{"formula": "SrW2Si2C", "sg": "P4/mmm", "xc": "DFT (r2SCAN)", "colour CIELAB (L*)": 77, "colour CIELAB (a*)": -2, "colour CIELAB (b*)": 5, "colour CIELAB (C*)": 5}
{"formula": "L12 CrPt3", "sg": "Pm-3m", "xc": "rVV10", "spin moment of Cr [μB]": 2.72, "spin moment of Pt [μB]": 0.04, "observed": "ordered moment 2.88 μB (for Cr, polarized neutron diffraction), ordered moment 0.27 μB (Cu3Au (L1_2) type, for Pt, 298 K, antiparallel to Cr moment, neutron diffraction)"}
{"formula": "CoIrSb6", "sg": "C2/m", "case": "193Ir Mössbauer spectrum", "xc": "DFT (r2SCAN)", "isomer shift against Ir metal (Ir) [mm/s]": -0.36}
{"formula": "Au4 Bi1 Cd2 Sb2 Sn3", "sg": "I4̄2m, no. 121", "xc": "hybrid DFT (HSE06)", "calculated band gap [eV]": 0.00}
{"formula": "Al5BiP4", "sg": "P21", "xc": "DFT (r2SCAN)", "net magnetic moment [μB/atom]": 0.00}
{"formula": "Cu1 Se1 Te1", "sg": "P3m1, no. 156", "xc": "vdW-DF3-opt2", "formation energy [eV/atom]": -0.05}
{"formula": "As2 Mg1 Sn2", "case": "(112̄0)-oriented film, thickness: approx. 8 Å, indexing: ordered cell, substitution: Pb for outermost Sn", "xc": "DFT-PBEsol", "remark": "doubtful: the gap is so narrow that the bands may be crossed or inverted", "calculated smallest direct gap [eV]": 0.043}
{"formula": "Ag1 S4 Sc1 Sn1", "sg": "Imma, no. 74", "case": "T = 300 K", "xc": "DFT (r2SCAN)", "frequency below which heat is carried (50%) [cm-1]": 33, "frequency below which heat is carried (90%) [cm-1]": 152}
{"formula": "Ag1 Sn1 Sr1 Te3", "sg": "P2₁/m, no. 11", "xc": "r2SCAN+rVV10", "states at the Fermi level [per eV per atom]": 0.49}
{"formula": "C2 S1 Ti4", "sg": "Cmcm, no. 63", "xc": "DFT (r2SCAN)", "elastic constant (C44) [GPa]": 72.6, "elastic constant (C55) [GPa]": 121, "elastic constant (C66) [GPa]": 151}
{"formula": "La6RhAu3", "sg": "P21/c", "xc": "DFT (r2SCAN)", "resistivity times mean free path along worst axis [×10⁻¹⁶ Ω m²]": 45.8}
{"formula": "F6 Mo1 Pb1", "sg": "I4/m, no. 87", "xc": "DFT-PBEsol", "net magnetic moment [μB/atom]": 0.25}